Computed values

crystal, symmetry, method, ΔH_f [eV/atom], expt.
Li₂Mn₃Si₂O₈, "P1, triclinic", r²SCAN+U, -2.53, -
YbAs, Fm-3m, vdW-DF-cx, -1.21, formation enthalpy = -61.8 kcal/mol (NaCl structure)
Sc₅Sb₄Se, "I4/m, tetragonal", r2SCAN meta-GGA, -1.26, -
hafnium niobium carbide Hf₃NbC₄, "Pmmm, orthorhombic", r2SCAN meta-GGA, -1.08, -
scheelite-type BaMoO4, I41/a, PBE+U, -2.65, "formation enthalpy = -1550 kJ/mol (scheelite, tetragonal, powder, 298.15 K, solution calorimetry)"
hafnium nitride Hf₄N₃, "I4/mmm, tetragonal", r2SCAN meta-GGA, -1.62, -
LaCoGa4, Cmcm, r2SCAN meta-GGA, -0.48, -
yttrium rhodium telluride Y₂RhTe, "R3m, rhombohedral", r²SCAN+rVV10, -1.13, -
Zr4NiGa3, Pmm2, r2SCAN meta-GGA, -0.60, -
Mg2ZnP2, P21/m, LAK, -0.61, -
Ga₂GeTe, "I4̄2d, tetragonal", r2SCAN meta-GGA, -0.24, -
hafnium iridium boride HfIr₂B₂, "I4/mmm, tetragonal", MACE-MPA-0 (machine-learned potential), -0.66, -